Measured properties

- YMnO3 (orthorhombic perovskite, Pnma, 20 atoms per cell, powder, Pbnm setting): unit cell volume (experimental) 226 Å³
- ScSb (Fm-3m, 8 atoms per cell, diffraction): unit cell volume (experimental) 201 Å³
- LiYMo2O8 (P-1, 24 atoms per cell, diffraction): unit cell volume (experimental) 312 Å³
- ThSeO (P4/nmm, Z = 2, diffraction): unit cell volume (experimental) 115 Å³
- C10H8Cl2MnN2 (Pban, 46 atoms per cell, 150 K, diffraction): unit cell volume (experimental) 512 Å³
- TbCoSi (P4/nmm, Z = 2, powder X-ray diffraction): unit cell volume (experimental) 105 Å³
- LiFeAs (P4/nmm, 6 atoms per cell, single crystal, 300 K, single-crystal X-ray diffraction): unit cell volume (experimental) 91 Å³
- Fe17Gd2 (Th2Zn17 type, R-3m, hexagonal axes, 57 atoms per cell, powder, XRD Rietveld): unit cell volume (experimental) 780 Å³
- TlFeO3 (Pnma, 20 atoms per cell, diffraction): unit cell volume (experimental) 226 Å³
- ThN (fcc, Fm-3m, 8 atoms per cell): unit cell volume (experimental) 137 Å³
- CaTl2O4 (Cmcm, Z = 4, diffraction): unit cell volume (experimental) 384 Å³
- Tm2Te5O13 (P-1, Z = 2, diffraction): unit cell volume (experimental) 604 Å³
- VSb2 (CuAl2 type (C16), I4/mcm, 12 atoms per cell): unit cell volume (experimental) 240 Å³
- Ba4NaAuO8 (I4/mmm, Z = 2, diffraction): unit cell volume (experimental) 543 Å³
- YMnO3 (P63cm, Z = 6, diffraction): unit cell volume (experimental) 375 Å³
- CeCuAl3 (I4mm, 10 atoms per cell, single crystal, single-crystal X-ray diffraction): unit cell volume (experimental) 192 Å³
- Cs2TlAgCl6 (Fm-3m, Z = 4): unit cell volume (experimental) 1170 Å³
- Mn3Si2Te6 (trigonal, P-31c, 22 atoms per cell, 300 K, synchrotron powder XRD): unit cell volume (experimental) 610 Å³
- K2TiF6 (trigonal, P-3m1, 9 atoms per cell): unit cell volume (experimental) 131 Å³
- Ni (cubic, Fm-3m, 4 atoms per cell, 300 K): unit cell volume (experimental) 44 Å³
- C7H5Cl2NO (Cc, Z = 4, 213 K, diffraction): unit cell volume (experimental) 804 Å³
- Tl4Ni7P6O24 (Cm, Z = 2, diffraction): unit cell volume (experimental) 994 Å³
- ZnCr2O4 (spinel, Fd-3m, 56 atoms per cell): unit cell volume (experimental) 578 Å³
- SrV4O9 (P4/n, 28 atoms per cell, diffraction): unit cell volume (experimental) 369 Å³
- Na3BO3 (P21/c, Z = 4, diffraction): unit cell volume (experimental) 341 Å³
- CeAuAl4Ge2 (R-3m, hexagonal axes, Z = 3): unit cell volume (experimental) 492 Å³
- Be2Fe (C14 (MgZn2 type), P63/mmc, 12 atoms per cell, X-ray diffraction): unit cell volume (experimental) 105 Å³
- Ca3Al2H12O12 (Ia-3d, 232 atoms per cell, diffraction): unit cell volume (experimental) 1990 Å³
- LaF3 (tysonite, P-3c1, 24 atoms per cell): unit cell volume (experimental) 330 Å³
- LiVO2 (high-pressure form, cubic, Fd-3m, Z = 16, single crystal, X-ray diffraction): unit cell volume (experimental) 557 Å³
- ErCo3B2 (P6/mmm, 6 atoms per cell, diffraction): unit cell volume (experimental) 66 Å³
- Dy4FeGa12 (Im-3m, 34 atoms per cell): unit cell volume (experimental) 622 Å³